{"formula": "CrZrTaC3", "sg": "Imm2", "xc": "SevenNet-0 (machine-learned potential)", "remark": "without LO-TO splitting", "highest phonon wavenumber at q = 0 (without LO–TO splitting) [cm⁻¹]": 628}
{"formula": "Lu2CoCuO6", "sg": "R-3", "xc": "PET-OMat-S (machine-learned potential)", "remark": "without LO-TO splitting", "highest phonon wavenumber at q = 0 (without LO–TO splitting) [cm⁻¹]": 572}
{"formula": "MgFeSi2O6", "sg": "C2/c", "xc": "r2SCAN+U", "remark": "without LO-TO splitting", "highest phonon wavenumber at q = 0 (without LO–TO splitting) [cm⁻¹]": 1058}
{"formula": "LuBiO3", "sg": "R-3", "xc": "DFT (r2SCAN)", "remark": "without LO-TO splitting", "highest phonon wavenumber at q = 0 (without LO–TO splitting) [cm⁻¹]": 572}
{"formula": "LuZnAsO", "sg": "R-3m", "xc": "MACE-MPA-0 (machine-learned potential)", "remark": "without LO-TO splitting", "highest phonon wavenumber at q = 0 (without LO–TO splitting) [cm⁻¹]": 453}
{"formula": "NaAlSe2", "sg": "C2/c", "case": "biaxially strained by -1.6% in the (001) plane", "xc": "HISS", "remark": "without LO-TO splitting", "highest phonon wavenumber at q = 0 (without LO–TO splitting) [cm⁻¹]": 436}
{"formula": "ZnBeSe2", "sg": "P3m1", "xc": "DFT (r2SCAN)", "remark": "without LO-TO splitting", "highest phonon wavenumber at q = 0 (without LO–TO splitting) [cm⁻¹]": 504}
{"formula": "Al2CrS4", "sg": "P-1", "xc": "DFT (r2SCAN)", "remark": "without LO-TO splitting", "highest phonon wavenumber at q = 0 (without LO–TO splitting) [cm⁻¹]": 422}
{"formula": "MgMn3Se2Te2", "sg": "P3m1", "xc": "PET-OMat-S (machine-learned potential)", "remark": "without LO-TO splitting", "highest phonon wavenumber at q = 0 (without LO–TO splitting) [cm⁻¹]": 269}
{"formula": "Mg2NbPd3", "sg": "P4/mmm", "case": "biaxially strained by +1% in the (100) plane", "xc": "MACE-MPA-0 (machine-learned potential)", "remark": "without LO-TO splitting", "highest phonon wavenumber at q = 0 (without LO–TO splitting) [cm⁻¹]": 263}
{"formula": "CsGaBiH", "sg": "P3m1", "xc": "MACE-MPA-0 (machine-learned potential)", "remark": "without LO-TO splitting", "highest phonon wavenumber at q = 0 (without LO–TO splitting) [cm⁻¹]": 1453}
{"formula": "Hf3ZrC2", "sg": "Pm", "xc": "SevenNet-l3i5 (machine-learned potential)", "remark": "without LO-TO splitting", "highest phonon wavenumber at q = 0 (without LO–TO splitting) [cm⁻¹]": 616}
{"formula": "ScGaAl2N4", "sg": "P-42m", "case": "biaxially strained by +1.5% in the (001) plane", "xc": "DFT (PBEsol)", "remark": "without LO-TO splitting", "highest phonon wavenumber at q = 0 (without LO–TO splitting) [cm⁻¹]": 691}
{"formula": "W5Ag3", "sg": "Cmm2", "xc": "PET-OMat-S (machine-learned potential)", "remark": "without LO-TO splitting", "highest phonon wavenumber at q = 0 (without LO–TO splitting) [cm⁻¹]": 201}
{"formula": "α-manganese(II) molybdate", "xc": "r2SCAN+U", "remark": "without LO-TO splitting", "highest phonon wavenumber at q = 0 (without LO–TO splitting) [cm⁻¹]": 951, "lab value": "highest zone-centre phonon 944 cm⁻¹ (powder, Raman spectroscopy)"}
{"formula": "carbon", "sg": "Fd-3m", "xc": "DFT (PBEsol)", "remark": "without LO-TO splitting", "highest phonon wavenumber at q = 0 (without LO–TO splitting) [cm⁻¹]": 1306, "lab value": "highest zone-centre phonon 1332 cm⁻¹ (diamond, single crystal, T2g, Raman)"}